DFT results

- β-GaAlO3, temperature: 300: PET-MAD, anharmonic (SCPH), at 300 K, on a structure that the potential relaxed and DFT didn't volume at 300 K by SCPH in a learned potential 9.95 Å³ per atom, vibrational entropy at 300 K by SCPH in a learned potential 70.0 J/(mol K)
- CsI (space group Fm-3m), temperature: 300: PET-OMAD, anharmonic (SCPH), at 300 K (on a structure that the potential relaxed and DFT didn't) volume at 300 K by SCPH in a learned potential 57.84 Å³ per atom, vibrational entropy at 300 K by SCPH in a learned potential 129.0 J/(mol K); vs observed: CsI (Pm-3m): volume = 47.62 Å³/atom (diffraction), standard entropy = 123.1 J/(mol K) (298 K)
- LiGe2SbTe4 (space group Cm), temperature: 300: PET-OMAD, anharmonic (SCPH), at 300 K (on a structure that the potential relaxed and DFT didn't) volume at 300 K by SCPH in a learned potential 27.03 Å³ per atom, vibrational entropy at 300 K by SCPH in a learned potential 356.0 J/(mol K)
- NaCuTe (space group P4/nmm), temperature: 300: PET-MAD, anharmonic (SCPH), at 300 K, on a structure that the potential relaxed and DFT didn't volume at 300 K by SCPH in a learned potential 23.05 Å³ per atom, vibrational entropy at 300 K by SCPH in a learned potential 129.6 J/(mol K); vs observed: volume = 22.73 Å³/atom (diffraction)